CsSbF6 [R-3]; HSE06, on the structure from r²SCAN, of the electrons alone, at long wavelengths; HSE06 refractive index: 1.414; HSE06-calculated refractive-index anisotropy Δn: 0.011 [experimental value: refractive index = 1.406 (powder, at 589 nm, along c, grain immersion in white light)]
AlBO3 [Imm2]; r²SCAN, of the electrons alone, at long wavelengths; n: 1.530; linear birefringence: 0.090
Pb2NaSbS4 [#5]; r²SCAN with spin-orbit coupling; αR (VBM, r2SCAN): 2.01 eV Å; valence-band-edge valley splitting calculated with r²SCAN: 0.000 meV
GdTa2Ge2 [I4/mmm]; r2SCAN; ρ: 11.27 g/cc; energy of cohesion: 6.12 eV atom⁻¹; electronic DOS g(EF): 0.24 per eV per atom
AuAgP3 [#12]; HSE06; calculated smallest valence-to-conduction band separation at the same k-point: 1.09 eV
rock-salt ScAs [#225], under biaxial strain of -1.2% in the (001) plane; MACE-MPA-0 (machine-learned potential); softest optical mode frequency at q = 0 (negative if unstable): 216.4 1/cm
GeSiC2 [#115], -0.5% [001] uniaxial strain; PBEsol; single-crystal elastic constant C13: 131.1 GPa; single-crystal elastic constant C33: 348.6 GPa; single-crystal elastic constant C44: 214.6 GPa; strain energy Es: 0.270 meV atom⁻¹; σ (uniaxial, tension positive): -1.396 GPa; Poisson's ratio (Hill): 0.180
BeLiB [#11]; linear response in PBEsol; electron-phonon coupling constant λ: 0.24
ε-FeO2H; r²SCAN+U; ρ: 4.43 g/cc [experimental value: FeO2H (goethite, Pnma): density = 4.2 g/cm³ (average for mineral)]
ZnGeN2 [R-3m]; GLLB-SC; electron band mass: 0.34 m₀
KSiBO4 [#159]; an optimally tuned hybrid; calculated E_gap: 9.36 eV
GaCuS2 [#166]; PBEsol; DOS near EF (about ±0.4 eV): 0.380 states/eV per atom
Pr5Pt3Au [P63/mcm]; r2SCAN; bulk modulus K: 73 GPa
GeS [#160]; r²SCAN+rVV10; ρ: 4.23 g/cc; energy of cohesion: 3.77 eV atom⁻¹ [experimental value: GeS (Pnma): cohesive energy = 715 kJ/mol (heats of formation); GeS (amorphous): density = 3.31 g/cm³]
AgCsF5 [#129]; r2SCAN; largest atomic magnetic moment: 0.13 Bohr magnetons; spontaneous magnetization: 0.00 T; lowest energy among non-FM spin configurations, referenced to FM: -18 meV per magnetic atom
ThLi4Ge2 [#166]; r2SCAN; ρ: 5.11 g/cc; signed distance to the hull of all other phases (positive above): -36 meV atom⁻¹; energy of cohesion: 3.40 eV atom⁻¹; electronic DOS g(EF): 0.12 per eV per atom